Simulation summary

Ba2BiTaO6 (R-3) | PBE0@PBE | calculated minimum direct band gap 4.385 eV [experiment: Ba2BiTaO6 (R-3): band gap 3.2 eV (film, 40 nm, optical absorption)]
PbIBr (P21/m) | rev-vdW-DF2 | formation enthalpy -0.8 eV atom⁻¹
Ir$_{2}$MoO$_{6}$ (P312) | r2SCAN meta-GGA | volume per atom 11 Å³ per atom
CsCl-type EuS | r2SCAN meta-GGA | largest atomic magnetic moment 6.88 μ_B | magnetization 1.78 T | magnitude of the spin polarization at the Fermi level 100 % | energy by which FM order is favored over the best competing order 24 meV per magnetic atom [experiment: EuS (Fm-3m): saturation magnetisation 1.49 T]
Sn2ZnO3 (Cmm2), at 3 GPa | PBE0@PBE | calculated minimum direct band gap 2.080 eV
YCo (R-3m), double counting: fixed, kelvin: 600 | PBEsol+DMFT at 600 K with a fixed double counting | magnetic-ion PDOS normalized to the total DOS at the poorer DMFT gap edge (0 when the gap is absent or determined by a wide band) 0.0 %
K$_{2}$CoO$_{3}$ (C2/m) | r2SCAN meta-GGA | volume per atom 18 Å³ per atom
WSi$_{3}$C$_{4}$ (P3m1) | PET-OMAD-S (machine-learned potential) | wavenumber of the lowest-lying optical phonon at the Brillouin zone centre (negative if imaginary) 84.87 cm-1